When La2Pt3AuGe4 (P-4m2) is calculated with r²SCAN, the CIELAB lightness L* is 74, the a* value is 4, the b* (CIELAB color) is 2 and the C* (CIELAB color) is 4. We ran HSE06 with spin–orbit coupling on p-type carriers in tetragonal silver cadmium tin telluride Ag₂CdSnTe₄ (#121) and found that its S (300 K, doping 1e+18 cm⁻³) is 401 μV/K, its S (300 K, doping 1e+19 cm⁻³) is 223 μV/K, its S (300 K, doping 1e+20 cm⁻³) is 94 μV/K and its S (300 K, doping 1e+21 cm⁻³) is 29 μV/K. We ran r²SCAN on a (011) slab of orthorhombic intermetallic Sc₆CoRu₅ (#71) and found that its workfunction is 3.47 eV. We ran r²SCAN+rVV10 on orthorhombic C₃H₇CdCl₂NO₂ (#33) and found that its m_h* along c is 0.84 m₀ and its m*_h,a is 2.9 m₀. When tetragonal aluminum silicide Al₈Si (#139) is calculated with r²SCAN, the ρλ along the worst axis is 6.31 ×10⁻¹⁶ Ω m². We ran r²SCAN on orthorhombic potassium niobium oxide KNb₅O₁₃ (#57) and found that its cell volume per atom is 13.6 Å³ per atom. In experiments on it, the volume is 13.42 Å³/atom (150 K, diffraction). When monoclinic ThONH (#11) is calculated with r²SCAN, the formation energy per atom is -2.20 eV atom⁻¹. When a random alloy of Pt2Si1.5Sn1.5 (P63/mmc) is calculated with r²SCAN, the mixing energy is 49.6 meV per atom, the solid-solution interaction parameter W is 0.331 eV per shared site, the volumetric mass density is 10.74 g cm⁻³ and the volume in excess of the Vegard's law prediction is 1.5 %.